Calculated properties

We ran PET-OMat-S+D3(BJ) (machine-learned potential) on Ca4Cs4AsPSb2 (#39) and found that its G_Hill is 9.63 GPa, its E_VRH is 24.78 GPa, its Γ-point frequency of the computational cell's topmost phonon branch is 247.2 cm-1, its energy per atom referenced to the I4mm atomic arrangement is -4.304 meV/atom, its isotropic Poisson ratio (VRH) is 0.287 and its longitudinal acoustic velocity (polycrystalline average) is 2.933 km/s.

When Zn6AuNi (#123) is calculated with DFT-r2SCAN, the ε′(633 nm) is -13 and the imaginary permittivity ε″ at 633 nm is 21.

When GaAgSeS (#9) is calculated with DFT-r2SCAN, the mh* (21° from a*) is 0.34 m₀, the effective mass of holes in the b direction is 1.1 m₀ and the valence-band hole effective mass at an angle of 21° to c is 1.6 m₀.

We ran DFT-r2SCAN on CaN (#12) (300 K) and found that its median group velocity of heat-carrying phonons along the direction of lowest thermal conductivity is 2.2 km/s and its median lifetime of heat-carrying phonons along the direction of lowest thermal conductivity is 7.3 ps.

We ran r²SCAN, with a whole hole on SF7B (#62) (element: S, hole: whole) and found that its energy of the first inflection in the sulfur K-edge XANES in the full core-hole (FCH) approximation is 2477.5 eV, its S K-edge first-peak energy with a full core hole is 2478.0 eV, its S K-edge XANES first-peak cross section (full core hole) is 1.380 Mb and its S K-edge XANES main peak position with a full core hole is 2478.0 eV.

We ran DFT-HSE06 on a molybdenum atom occupying a carbon lattice site (MoC) in 4H-SiC (#186) (on the 2b lattice site, (x, y, z) = (1/3, 2/3, 0.44)) (remark: further charges may be stable) and found that its (0/-) thermodynamic transition level above the valence band edge is 3.03 eV and its (0/-) thermodynamic transition level below the conduction band edge is 0.12 eV.

We ran DFT-r2SCAN on the (10-11) surface of MgZr3Co8 (R3m) and found that its surface energy γ is 2.20 J/m2.

We ran DFT-HSE06 on ullmannite-type IrSbSe (P213) and found that its computed E_gap is 1.92 eV.

We ran DFT-r2SCAN on Ni4Sc3Y (#166) and found that its optical reflectivity R at 450 nm is 40 %, its optical reflectivity R at 550 nm is 39 %, its optical reflectivity R at 633 nm is 44 % and its optical reflectivity R at 650 nm is 47 %.

When SrIn2O4(100) with a Zr3Al3C5(0001) overlayer is calculated with r²SCAN+rVV10 (remark: this method failed a lab check: work of separation), the work of separation is 3.32 J/m2.

We ran PBEsol+DMFT on Ti4Al (I4/m) and found that its computed E_gap is 0.00 eV.

When Zn3Co4Fe (#123) is calculated with DFT-PBEsol, the lowest optical phonon frequency at Γ (imaginary shown as negative) is 112.0 cm-1.

Measurements on Zn2PN3 (Cmc21) find a band gap of 3.7 eV (powder, diffuse reflectance). We ran HSEsol on Zn2PN3 (Cmc21) and found that its computed E_gap is 4.28 eV.

When SnKAs (#186) is calculated with r²SCAN + SOC (remark: The undoped crystal's own electrons and holes change the coefficient by 10 μV/K or more up to 10¹⁸ per cm³ at 900 K, and the second set's often at heavier doping and lower temperature too. Those values hang on the gap, and on giving electrons and holes the same relaxation time. r2SCAN usually makes a gap too narrow. HSE06 gives these bands a gap of 0.87 eV), the ratio of electrical conductivity to relaxation time at 600 K without doping is 0.0038 ×10¹⁸ per Ω m s and the ratio of electrical conductivity to relaxation time at 900 K without doping is 0.077 ×10¹⁸ per Ω m s.

When CoMnTi4 (#123) is calculated with DFT-r2SCAN, the volume per atom is 15.4 Å3/atom.

When In0.5Ga0.5N (alloy, wurtzite, P63mc) is measured, the band gap is 1.75 eV (film, 295 K, optical absorption). When the GaInN2 (100) surface (#26) (film thickness 8.3 Å) is calculated with HSE12, the computed E_gap is 2.05 eV.

We ran r²SCAN+rVV10 on NpCu2Cl6 (#14) and found that its convex hull distance ΔE_hull is 23 meV/atom, its E_coh per atom is 3.86 eV atom⁻¹, its ρ is 4.45 g/cm3 and its ΔEf with SOC is -1.512 eV atom⁻¹.

When C3H3F3LiNO3S (P21/c) is calculated with r²SCAN+rVV10, the K0 is 13 GPa.

When MnMgF6 (#225) (parallel spins) is calculated with PBEsol+U, the max. atomic spin moment ms is 2.873 μ_B.

When Na2CS3 (#15) is calculated with r²SCAN shifted to the HSE06 gap, the n(589 nm) at 28° from c is 1.78, the RI at 589 nm (along b) is 2.27 and the n(589 nm) at 45° from the a axis is 2.28.

We ran DFT-r2SCAN on the Zn2Ge3O8 (100) surface (#212) (outermost layer half a layer of Zn, subsurface Ge3O8, 2 Zn, Ge3O8, 2 Zn, Ge3O8, 2 Zn and Ge3O8) and found that its perpendicular relaxation of the outermost zinc atoms away from the slab's central plane is -0.66 Å.

When NaLa2CsTe4 (P2/m) is calculated with DFT-HSE06, the ⟨dNN⟩ (Cs site, 6-fold coordination) is 3.674 Å.

Experimentally, Fe3O5B (paigeite, Pbam) has a density of 4.7 g/cm³. We ran r²SCAN+U on low-temperature ludwigite Fe3O5B and found that its convex hull distance ΔE_hull is 0.0 meV/atom and its ρ is 4.76 g/cm3.

When non-crystalline Hf0.44Y0.31Al0.25O1.72 is calculated with r²SCAN+rVV10 (remark: a learned potential made the glass), the mass density is 6.800 g/cm3, the Young's modulus of elasticity is 134.541 GPa, the average cation coordination number is 5.959, the mean nearest-neighbour bond distance is 2.117 Å and the ΔE_form is -3.657 eV atom⁻¹.

We ran DFT-r2SCAN on Ga3Ir4MgCa2 (#115) and found that its 3d-projected local density of states at the Fermi level per eV per calcium atom is 0.12, its 5d-projected local density of states at the Fermi level per eV per iridium atom is 0.40, its 4s-projected local density of states at the Fermi level per eV per gallium atom is 0.045 and its 4p-projected local density of states at the Fermi level per eV per gallium atom is 0.25.

When the 193Ir Mössbauer spectrum of In2IrRh (#47) is calculated with DFT-r2SCAN, the Ir isomer shift δ (vs. Ir metal) is -1.48 mm/s.

When PtScSi2 (#63) is calculated with DFT-r2SCAN, the Drude plasma frequency is 4.26 eV, the √⟨v_F²⟩ is 5.67 ×10⁵ m/s, the product of resistivity and mean free path is 16.6 ×10⁻¹⁶ Ω m², the lowest plasma frequency ωp is 2.80 eV, the max. plasma freq. is 5.10 eV and the resistivity–mean free path product along the best axis is 11.5 ×10⁻¹⁶ Ω m².

We ran r²SCAN+U on CoAc2TlO6 (#99) and found that its convex hull distance ΔE_hull is 126 meV/atom, its ρ is 8.75 g/cm3 and its ΔEf with SOC is -2.294 eV atom⁻¹.

When PdCo3 (P-6m2) is calculated with MACE-MPA-0 (machine-learned potential), the c44 is 70.49 GPa, the isotropic Poisson ratio (VRH) is 0.302, the longitudinal acoustic velocity (polycrystalline average) is 5.634 km/s, the aggregate shear-wave velocity VS is 3.000 km/s and the θD from the mean sound velocity is 433.5 K.

When Gd2SrK7B15O30 (#155) is calculated with DFT-r2SCAN, the convex hull distance ΔE_hull is 5 meV/atom, the E_coh per atom is 6.25 eV atom⁻¹ and the ρ is 2.82 g/cm3.

When SnRbBr2Cl (#140) is calculated with r²SCAN+rVV10, the convex hull distance ΔE_hull is 57 meV/atom, the E_coh per atom is 3.12 eV atom⁻¹, the ρ is 3.73 g/cm3 and the ΔEf with SOC is -1.395 eV atom⁻¹.

We ran r²SCAN with HSE06 band edges on the indium self-interstitial (In_i) in chalcopyrite InCuSe2 (remark: further charges may be stable) and found that its (+/0) thermodynamic transition level above the valence band edge is 0.75 eV and its (+/0) thermodynamic transition level below the conduction band edge is 0.01 eV.